First-principles data

Formula & Space group & Case & Theory & Theoretical band gap [eV] & experimental value \\
\hline
Cd4ZnSe5 & I-4m2 & - & B1WC & 1.5 & - \\
ScF3 & P63/mmc & - & LC-ωPBE & 13.1 & - \\
beta-SbO2(001) surface & C2/c & 6.5 Å thick & DFT-LDA & 0.0 & bulk SbO2 (Pna21): band gap 3.26 eV (powder, UV-vis absorption at room temperature) \\
Rb2HfO3 & Cmcm & - & r²SCAN0 & 6.2 & - \\